First-principles data

According to r²SCAN shifted to the HSE06 gap, AuInCr4S8 (F-43m) has a zero-frequency electronic refractive index of 3.04, a high-frequency relative permittivity of 9.25, an optical constant n at 589 nm of 3.77, an E_onset (direct absorption, α = 1/μm) of 1.04 eV, a calculated blueshift of the absorption onset from the bandgap of 0.09 eV and an E_onset (direct absorption, α = 10/μm) of 2.24 eV.

According to SevenNet-l3i5 (machine-learned potential), Rb2LaBiS4 (P2/m, No. 10) has a lowest zone-centre optic mode frequency (negative when imaginary) of 18.75 cm^-1.

As measured, unstrained Fe3Sn2 (R-3m) has a net moment of 1.18 μB/atom (roughly, at 5 K). At the DFT (PBEsol) level, Fe3Sn2 (R-3m) (+2% uniaxial strain along [0001]) shows a net magnetization of 1.2 μ_B/atom.

According to DFT (r2SCAN), Sc2Zn4Al3 (Cmce, No. 64) has a Sc 3d orbital occupancy per atom of 2.0, a band center ε_3d − EF of occupied Sc states of -1.56 eV, a Zn 3d orbital occupancy per atom of 9.9, a band center ε_3d − EF of occupied Zn states of -7.79 eV, an Al 3p orbital occupancy per atom of 3.0 and a band center ε_3p − EF of occupied Al states of -3.43 eV.

At the DFT (PBEsol) level, GeSi10C (P3m1, No. 156) (+1.5% (11-20) biaxial strain, out-of-plane dimension fixed) (remark: doubtful: differences from other cells or methods may come from unequal k-meshes, smearings or other settings; without LO-TO splitting) shows a highest optical phonon frequency at Γ of 704 cm^-1.

According to DFT (r2SCAN), ScHf5Zr2 (Fmm2) has a single-crystal elastic constant C44 of 54.6 GPa, a single-crystal elastic constant C55 of 59.0 GPa and a single-crystal elastic constant C66 of 54.6 GPa.

According to DFT (r2SCAN), the 99Ru Mössbauer spectrum of Hf5TaRu6 (Immm, No. 71) has an average isomer shift relative to Ru metal of -0.09 mm/s.

At the DFT (r2SCAN) level, Zr3As (041) (Cmcm, No. 63) shows a surface energy per unit area of 1.9 J/m^2.

According to DFT (r2SCAN), 3R β-copper thiocyanate (remark: signs depend on the cell's orientation) has an electronic part of the linear electro-optic coefficient r33 of 3.18 pm/V, an electronic part of the linear electro-optic coefficient r13 of -1.95 pm/V, an electronic part of the linear electro-optic coefficient r51 of -1.18 pm/V and an electronic part of the linear electro-optic coefficient r22 of 1.56 pm/V.

At the r²SCAN+rVV10 shifted to the HSE06 gap level, Cs2SnTe4 (Pnma, No. 62) shows a refractive index n along [100] at λ = 589 nm of 4.35, a refractive index nb at 589 nm of 3.25 and a refractive index along the c axis at 589 nm of 3.66.

At the PET-MAD-S 1.6 (machine-learned potential) level, ScNi2Si3 (I4/mmm) (+3% uniaxial strain along [100], other dimensions held) shows an E_strained − E_unstrained of 8.193 meV/atom and a σ (uniaxial, tension positive) of 6.094 GPa.

According to DFT (r2SCAN), NbO(AsO4) (Pna21) has an energy above the ground-state hull of 7 meV/atom, an E_coh per atom of 5.46 eV per atom and a crystal density of 3.83 g/cm3.

At the DFT (r2SCAN) level, Zr3Ni2RuGa3 (P-62m, No. 189) shows a Ga 4s orbital occupancy per atom of 1.1, a band center ε_4s − EF of occupied Ga states of -7.05 eV, a Ga 4p orbital occupancy per atom of 2.4 and a band center ε_4p − EF of occupied Ga states of -2.87 eV.

According to DFT (r2SCAN), SrPt4Au8 (I4/mmm, No. 139) has a K0 of 140 GPa.

At the r²SCAN shifted to the HSE06 gap level, Ca4ZrTi3Si4O20 (P-1, No. 2) shows an E_onset (direct absorption, α = 1/μm) of 5.02 eV, a calculated blueshift of the absorption onset from the bandgap of 0.18 eV, an E_onset (direct absorption, α = 10/μm) of 5.20 eV, an α_direct at λ = 589 nm of 0.00 per μm and a maximum theoretical PV efficiency for a 0.5-micrometer-thick absorber (direct absorption only) of 0.0 %.

According to DFT (r2SCAN), zircon-type BVO (+1.6% (100) biaxial strain, out-of-plane dimension fixed) (remark: doubtful) has an average electron effective mass of 1.33 m_0.

At the r²SCAN+rVV10 level, C8H8BrNO2 (P21, No. 4) shows an energy offset between the first and second valence bands of 0.00 eV.

At the hybrid DFT (HSE06) level, Ca2SnO4 (Fddd) (remark: doubtful: it includes the strain energy of another functional's geometry) shows a heat of formation of -2.4 eV per atom.

According to HSE06 + SOC, electrons in KOH (P21/c) has a thermopower at 900 K for a doping level of 1e+18 cm⁻³ of -537 μV K⁻¹, a thermopower at 900 K for a doping level of 1e+19 cm⁻³ of -340 μV K⁻¹ and a thermopower at 900 K for a doping level of 1e+20 cm⁻³ of -157 μV K⁻¹.

At the DFT (r2SCAN) level, CuMnO3F (011) (Imma, No. 74) (a half layer of F termination above 2 O) shows a workfunction of 7.8 eV.

According to r²SCAN with HSE06 band edges, a substitutional Cl impurity at the O site in Sr6Pd5O15 (C2, No. 5) (crystallographic site 4c, frac. coords. [0.14, 0.85, 0.85]) (remark: further charges may be stable) has a ZPL position for hole capture by a center of charge 0 of 1.45 eV, a relaxation energy for hole capture in charge state 0 of 0.81 eV, a mean phonon energy of the q → q + 1 hole-capture transition with q = 0 of 36 meV, a lower bound on the Huang–Rhys factor S for hole capture in charge state 0 of 22.9, a classical barrier height Eb for nonradiative h⁺ capture at q = 0 of 0.13 eV and a PL band maximum ħω_max for radiative capture of a VBM hole in charge state 0 of 0.64 eV.

At the r²SCAN+rVV10 level, Mn3Pd7 (20-1) (C2/m, No. 12) shows a surface energy per unit area of 2.1 J/m^2.

At the r²SCAN+rVV10 level, NbS2Cl2 (C2/m, No. 12) shows a single-crystal elastic constant C44 of 8.1 GPa, a single-crystal elastic constant C55 of 7.2 GPa, a single-crystal elastic constant C66 of 48.6 GPa, a single-crystal elastic constant C15 of 0.3 GPa, a single-crystal elastic constant C25 of -1.1 GPa and a single-crystal elastic constant C35 of 1.6 GPa.

At the DFT (r2SCAN) level, CrAl7 (Fm-3m, No. 225) shows a dNN(Al–Al) of 2.80 Å and a Cr–Al nearest-neighbor distance of 2.80 Å.